First-principles data

Task: estimate the PET-OMAD-S (machine-learned potential) result for LiHgN in F-43m.
Answer: lowest optical phonon at the zone centre (negative if imaginary) 157.0 cm⁻¹

Task: estimate the DFT-PBEsol result for BaMg2Sb2 in P-3m1 (-0.8% biaxial strain in the (0001) plane).
Answer: strain normal to the (0001) plane 0.539 %

Task: estimate the DFT-PBEsol result for SrIr2 in Fd-3m.
Answer: density of states within about 0.2 eV of the Fermi level 1.018 states/eV per atom, Drude plasma energy (mean over directions) 3.370 eV and resistivity times mean free path, ρλ (mean over directions) 13.22 10⁻¹⁶ Ω m²

Q: What does PBE+D3(BJ) give for a two-dimensional crystal of 4H-SnS2 in P63mc (4 ML)?
A: The cleavage energy is 0.34 J/m².

Task: estimate the PBEsol with the coupling to phonons result for Ca2GaAlSi2 in P-6m2.
Answer: Sommerfeld coefficient γ 7.83 mJ/(mol K²)

Task: estimate the DFT-r2SCAN result for OsSbTe in P21/c.
Answer: magnetic moment 0.00 μB per atom

As measured, OsSb2 (Pnnm) has a density of 11.291 g/cm³ (loellingite).
Task: estimate the r2SCAN+rVV10 result for marcasite-type OsSb2.
Answer: density 11.19 g/cm³, energy above competing phases -64 meV/atom and cohesive energy 4.79 eV/atom

Task: estimate the r2SCANh result for LaTiN2F in Cc.
Answer: magnetic moment 0.00 μB per atom

When Na2WO4 (Fd-3m) is measured, the formation enthalpy is -1542 kJ/mol (298 K, Kubaschewski's thermochemical tables).
Q: What does DFT-PBE give for Na2WO4 in Fddd?
A: The formation energy is -2.15 eV per atom.

Task: estimate the HSE06@PBE result for tetragonal CaC2.
Answer: computed smallest direct gap 3.759 eV

Q: What does PET-OMAD-S (machine-learned potential) give for Nb4AlSiC2 in Pm (P = 20 GPa)?
A: The volume is 12.6 Å³ per atom.

Task: estimate the DFT-HSE06 result for O3-type NaVS2.
Answer: computed band gap 1.77 eV

Task: estimate the r2SCAN+rVV10 result for RbCa2InI6 in Pmn21.
Answer: volume 40.6 Å³ per atom

Experimentally, Nb (Im-3m) has a mean surface energy of 2.1 J/m² (high temperature, printed temperature unit doubtful).
Q: What does DFT-r2SCAN give for a (3 1 0)-oriented body-centered cubic Nb surface?
A: The surface energy is 2.42 J/m².

Q: What does DFT-r2SCAN give for Pt2CdZnGa2 in P4/nmm?
A: The formation energy is -0.51 eV per atom.

Q: What does PBE force theorem give for MgNiO2 in P4/mmm (transition: Néel)?
A: The Curie-Weiss temperature by the force theorem is -712 K, the magnon bandwidth by the force theorem is 344 meV and the magnon speed by the force theorem is 127.2 km/s.

Task: estimate the DFT-r2SCAN result for K2LiBN2 in I4/mmm.
Answer: magnetic moment 0.00 μB per atom

Task: estimate the DFT-PBE result for a (0 0 1)-oriented LiBa2Pt2 surface in Immm.
Answer: work function 2.11 eV

Task: estimate the DFT-PBE result for BaAu2 in P6/mmm.
Answer: shear modulus 16.2 GPa and Young's modulus 43 GPa

Q: What does r2SCAN+rVV10 give for EuBeSiS4 in I222?
A: The magnetic moment is 1.00 μB per atom.

Measurements on CdTe (F-43m) at ambient pressure find a band gap of 1.44 eV.
Task: estimate the DFT-PBE result for zinc-blende CdTe in F-43m (P = 1 GPa).
Answer: computed smallest direct gap 0.678 eV

Task: estimate the DFT-HSE06 result for Ge_Sb in ordered AlSb0.75P0.25 in P-43m (substituted fraction x = 1/12).
Answer: computed widest gap near the Fermi level 0.942 eV, computed gap between filled and empty levels 0.000 eV, net spin moment of the cell 1 μB and largest spin moment on one atom 0.154 μB

Q: What does DFT-PBE give for WMoC in I-4m2 (remark: doubtful: it includes the strain energy of another functional's geometry)?
A: The formation energy is -0.06 eV per atom.

Q: What does r2SCAN+rVV10 give for Tl2I4O3 in Cm?
A: The density is 6.15 g/cm³, the energy above competing phases is 42 meV/atom and the cohesive energy is 2.58 eV/atom.